Values from experiment

When HfC (NaCl type, Fm-3m, Z = 4) is measured, the conventional cell volume is 100.2 Å³, or 12.52 Å³ per atom.
When C9H9BiBr3S2 (P-1, 48 atoms per cell, 100 K, diffraction) is measured, the conventional cell volume is 713.2 Å³, or 14.86 Å³ per atom.
Researchers measured LaB6 (Pm-3m, 7 atoms per cell, single crystal, possible B vacancies, X-ray diffraction) and found that its conventional cell volume is 71.84 Å³, or 10.26 Å³ per atom.
Researchers measured Sr2Li3TaN4 (Pnnm, Z = 4, single crystal, 298 K, single-crystal X-ray diffraction) and found that its conventional cell volume is 548.3 Å³, or 13.71 Å³ per atom.